Simulation summary

* scandium magnesium germanide ScMgGe2 (space group #123): r2SCAN unscreened plasma energy of free electrons 7.10 eV, least unscreened plasma energy over polarisations 5.75 eV, lowest plasmon 15.56 eV, plasmonic quality −ε1/ε2 at 633 nm 0.66, sunlight absorbed by an opaque piece 29 %, daylight through a 10 nm film 26 %
* AgAlTeSe (space group #24), F incorporated on the Te sublattice (F_{Te}), in the growth that favours it most: r2SCAN+rVV10 with HSE06 band edges formation energy with Fermi level at valence band top (charge +1) 1.17 eV, formation energy with Fermi level at valence band top (charge 0) 2.68 eV, formation energy with Fermi level at valence band top (charge -1) 3.78 eV
* strontium titanium molybdenum oxide Sr3TiMoO7 (space group #44): r2SCAN+U energy above hull 12 meV/atom, density 5.38 g/cm³
* GaPdMn2N (space group P4/mmm): LDA (remark: not the ground state) volume 12 Å³/atom
* Ga2TeSe2 (space group #9), at 300 K: r2SCAN+rVV10 lattice thermal conductivity 2.9 W/(m K), isotopically pure lattice thermal conductivity 2.9 W/(m K), lattice thermal conductivity in 100 nm grains 1.7 W/(m K), lattice thermal diffusivity 2.0 mm²/s, isochoric heat capacity 1.44 MJ/(m³ K), heat capacity weighted anharmonic linewidth percent of frequency 1.3
* MgHgSn2P4 (space group I-42m), (100) surface: r2SCAN+rVV10 surface energy 0.7 J/m2
* Ir-Ga compound IrGa3 (space group #136), p-type carriers: HSE06 with spin–orbit coupling Seebeck coefficient at 300 K (doping 1e+18 per cm³) 43 μV/K, Seebeck coefficient at 300 K (doping 1e+19 per cm³) 72 μV/K, Seebeck coefficient at 300 K (doping 1e+20 per cm³) 152 μV/K, Seebeck coefficient at 300 K (doping 1e+21 per cm³) 72 μV/K
* SrSi2 (space group Pnma), (100) surface: r2SCAN+rVV10 surface energy 0.7 J/m2
* IrCuZn6 (space group Pmm2): HSE06 volume 14 Å³/atom
* SrGeOSe2 (space group #19): r2SCAN+rVV10 bulk modulus 27 GPa
* quartz (silicon dioxide) (space group #154), Mg-Na pair (Mg_{Si}–Na_{i}): HSE06 (remark: the host may rearrange around Mg_Si(0)) binding energy (positive if they attract) (between neutral defects) 6.85 eV
* Mn-Co-Al compound MnCo5Al4 (space group #123): r2SCAN (remark: the magnetic order is undecided) largest atomic moment 3.16 μB, magnetisation 0.49 T, size of the spin polarisation at Fermi level 41 %, lead of parallel spins over the best other order 0.0 meV per magnetic atom
* strontium chromium oxide Sr3Cr2O8 (space group #5): r2SCAN+U shifted to the HSE06 gap computed onset above band gap 0.05 eV, onset of direct absorption at 10 per μm 2.50 eV, direct absorption at 589 nm 0.00 per μm, efficiency of an ideal solar cell 0.5 μm thick by direct absorption 10.8 %
* CsCl-type iron monoaluminide: HSE06 volume 11 Å³/atom; vs observed: volume 12.32 Å³/atom (diffraction)
* NaCl-type indium(II) selenide: r2SCAN (remark: has imaginary modes; without LO-TO splitting) highest zone-center phonon frequency 91 cm-1; vs observed: InSe (gamma (layered), R3m): highest zone-centre phonon 227 cm⁻¹ (Raman)
* ErHCl (space group #166): r2SCAN with spin–orbit coupling (remark: The undoped crystal's own electrons and holes change the coefficient by 10 μV/K or more up to 10²⁰ per cm³ at 300 K, up to 10²⁰ at 600 K and up to 10²¹ at 900 K, and the second set's often at heavier doping and lower temperature too. Those values, of which some even have their sign reversed, hang on the overlap, and on giving electrons and holes the same relaxation time. r2SCAN can close a real gap. In the DFT code and without spin-orbit coupling, HSE06 gives these bands no gap) undoped conductivity over relaxation time (300 K) 50 ×10¹⁸ per Ω m s, undoped conductivity over relaxation time (600 K) 51 ×10¹⁸ per Ω m s, undoped conductivity over relaxation time (900 K) 53 ×10¹⁸ per Ω m s
* SnZn2SeS2 (space group C2/m): HSE06 (remark: doubtful: it includes the strain energy of another functional's geometry) formation energy -0.4 eV/atom
* Ba3Zn2As2P2 (space group #12): r2SCAN+rVV10 (remark: metallic, and in good metals electrons carry most of the heat) bulk over shear modulus 1.60, longitudinal sound speed 4.13 km/s, transverse sound speed 2.41 km/s, mean sound speed 2.67 km/s, Debye temperature 267 K, minimum lattice thermal conductivity 0.56 W/(m K)
* aluminum ruthenium oxide AlRuO4 (space group #14): r2SCAN nearest neighbours (Al–O) 1.88 Å, nearest neighbours (Ru–O) 1.93 Å
* half-Heusler ZrIrSb: r2SCAN (remark: signs depend on the cell's orientation) electrons' part of the Pockels coefficient (r41) 0.99 pm/V
* ordered Cd0.5Zn0.5Se (space group #31): HSE06 with spin–orbit coupling undoped Seebeck coefficient (a, 900 K) -596 μV/K, undoped Seebeck coefficient (b, 900 K) -843 μV/K, undoped Seebeck coefficient (c, 900 K) -842 μV/K
* iridium platinum boride IrPt2B2 (space group #12), 193Ir Mössbauer resonance: r2SCAN isomer shift against Ir metal (Ir) -0.33 mm/s
* Sc-Ni-Ga compound Sc3Ni4Ga2 (space group #12): r2SCAN mean Bader charge (Sc) 1.53 e, mean Bader charge (Ni) -0.99 e, mean Bader charge (Ga) -0.32 e
* Mn-In compound MnIn (space group #191): r2SCAN lowest optical phonon at the zone centre (negative if imaginary) 53.84 cm⁻¹
* TlSrSeI (space group #160): r2SCAN+rVV10 hole mass (in the ab plane) 1.1 m_e, hole mass (along c) 0.42 m_e
* Sc-Co-Au compound Sc4Co3Au (space group #123): r2SCAN log moment slope with log volume 1.71, hydrostatic bulk modulus 103 GPa
* cerium magnesium iodide CeMgI6 (space group #162): r2SCAN+rVV10 hole mass (in the ab plane) 1.2 m_e, hole mass (along c) 1.6 m_e
* ZrTiCS (space group #187): r2SCAN mean Bader charge (Zr) 1.79 e, mean Bader charge (Ti) 1.67 e, mean Bader charge (C) -2.11 e, mean Bader charge (S) -1.35 e
* ordered CuGa0.5Al0.5Te2 (space group #121): r2SCAN+rVV10 electron density of states mass 0.33 m_e, effective density of conduction states at 300 K 4.8e+18 per cm³, distance to the next conduction band 1.33 eV, hole mass 0.44 m_e, hole density of states mass 1.0 m_e, effective density of valence states at 300 K 2.6e+19 per cm³
* Ca-Ga-Al compound Ca4Ga2Al (space group #166): r2SCAN volume 28 Å³/atom
* Rh-Ag-Sn compound Rh2AgSn2 (space group #127), (100) face, 11.3 Å film: AM05 density of states within about 0.2 eV of the Fermi level 0.558 states/eV per atom
* FeTi5(PO4)6 (space group #1): r2SCAN+U bulk modulus 131 GPa